Calculated properties

CeCuOSe [P4/nmm, tetragonal] was studied in HSE06, where its calculated direct gap E_g^dir equals 2.54 eV.
Within HSE06, CsLi3Y2S5 [Cmcm, orthorhombic] is found to have a calculated direct gap E_g^dir of 3.66 eV and a calculated fundamental gap including spin–orbit effects of 3.50 eV.
Na2AgInF6 [R3] was studied in r²SCAN, where its calculated direct gap E_g^dir equals 2.59 eV.
antiferroelectric orthorhombic PbHfO3 was studied in HSE06, corrected for spin-orbit coupling, where its calculated direct gap E_g^dir equals 3.61 eV. In the lab, PbHfO3 (Pbam) shows a band gap of 3.4 eV (perovskite, optical measurement).